compound & symmetry & case & functional & remark & result & measured \\
\hline
LiMn$_2$ReO$_6$ & R3, #146 & - & PBE+U & - & computed E$_g$ 1.3 eV & - \\
LiIn & Pm$\bar{3}$m, #221 & - & anisotropic Eliashberg theory in PBEsol & - & anisotropic Eliashberg T$_c$ 1.9 K & - \\
K$_2$NaRhH$_6$ & Fm$\bar{3}$m, #225 & - & DFT (r2SCAN) & - & crystal density 2.70 g/cm^3; E$_{compound}$ − E$_{competing}$ phases -1 meV per atom; cohesive energy of the solid 2.64 eV atom⁻¹ & - \\
GaTeCl & - & Si incorporated on the Ga sublattice in a sheet, 1 of 12 replaced & DFT (r2SCAN) & doubtful & electron affinity χ 4.6 eV & - \\
TaNb4MoSn2 & P-4m2 & - & r2SCAN+rVV10 & - & volume 18 Å³/atom & - \\
Heusler TiCu$_2$In & Fm$\bar{3}$m, #225 & - & rev-vdW-DF2 & - & DOS near E$_F$ (about ±0.2 eV) 0.480 states/eV per atom; Fermi velocity averaged over the Fermi surface 4.449 10⁵ m/s & - \\
ordered Mg$_{0.5}$Hg$_{0.5}$S & P$\bar{4}$m2, #115 & - & DFT (PBEsol) & doubtful & static dielectric constant κ 12 & - \\
BaInSnH & P3m1 & - & an independent-particle absorption spectrum (r2SCAN, shifted to G0W0's gap) & - & variation of the optical absorption onset with polarisation 0.59 eV; maximum theoretical power conversion efficiency (PCE) of a solar absorber layer 500 nm thick 25.5 %; α at λ = 1064 nm 3.34 per μm; Δn at 1064 nm 1.027; RI at 1064 nm 4.24; computed absorption onset relative to the band gap 0.04 eV & - \\
ErCu2ScTe4 & P2/m & - & r2SCAN+rVV10 & - & crystal density 6.64 g/cm^3; E$_{compound}$ − E$_{competing}$ phases 30 meV per atom & - \\
LiPF6 & R-3 & - & r2SCAN+rVV10 & - & crystal density 3.09 g/cm^3; E$_{compound}$ − E$_{competing}$ phases -80 meV per atom; cohesive energy of the solid 4.31 eV atom⁻¹ & density 2.84 g/cm³ \\
CaLuRh2In2 & P21/m & - & DFT (r2SCAN) & - & crystal density 8.56 g/cm^3; E$_{compound}$ − E$_{competing}$ phases 61 meV per atom; cohesive energy of the solid 4.40 eV atom⁻¹; density of states at the Fermi level 0.50 per eV per atom & - \\
GdTi$_2$B$_6$ & Pmma, #51 & - & DFT (PBE) & - & bulk modulus B 206 GPa & - \\
IrCuAl$_4$ & I422, #97 & - & DFT (r2SCAN) & - & volume 15 Å³/atom & - \\
KNaLuF$_5$ & C222$_1$, #20 & - & hybrid DFT (HSE06) & - & computed direct gap E$_g$^dir 8.99 eV & - \\
wurtzite MgO & P6$_3$mc, #186 & - & rigid-ion Morse (force field) & - & volume 12 Å³/atom & MgO (Fm-3m): volume 9.33 Å³/atom (diffraction) \\
Ag$_2$HgGeSe$_4$ & Pmn2$_1$, #31 & - & r2SCAN+D4 & - & crystal density 6.38 g/cm^3; E$_{compound}$ − E$_{competing}$ phases 9 meV per atom & - \\
Ti$_2$NbBi & P4/mmm, #123 & - & the RPA on formation and cohesion (on PBEsol's orbitals) & from hcp Ti & RPA energy of formation ΔE$_f$ -0.21 eV atom⁻¹ & - \\
Rb2Ni3Se4 & Fmmm & - & r2SCAN+rVV10, averaged at 300 K & - & average hole effective mass 1.48 m0 & - \\
NiAg$_2$Al & F$\bar{4}$3m, #216 & lattice fixed to that of NiCu$_2$Al & DFT (LDA) & - & magnetization M 0.0 μ_B/atom & - \\
ZnBe$_2$S$_3$ & Pmn2$_1$, #31 & carriers: holes & PBEsol, with the gap widened to HSE06's & - & ion-clamped dielectric constant (E$_g$ increased to the HSE06 value) 5.0; static dielectric constant ε$_0$ with a scissor correction to the HSE06 gap 7.5 & - \\
monoclinic Sr$_2$ScSbO$_6$ & - & - & DFT (r2SCAN) & - & bulk modulus B 159 GPa & - \\
r-BN & R3m, #160 & atomically thin sheet, number of layers: 3 & rev-vdW-DF2 & - & energy of cleavage 0.4 J/m2 & - \\
Cs6AlSb3 & P21/m & - & r2SCAN+rVV10 & - & crystal density 4.54 g/cm^3; E$_{compound}$ − E$_{competing}$ phases -53 meV per atom; cohesive energy of the solid 2.32 eV atom⁻¹ & - \\
HgMoO$_4$ & C2/c, #15 & - & r2SCAN+rVV10 & - & crystal density 7.44 g/cm^3; E$_{compound}$ − E$_{competing}$ phases -68 meV per atom; cohesive energy of the solid 4.64 eV atom⁻¹ & - \\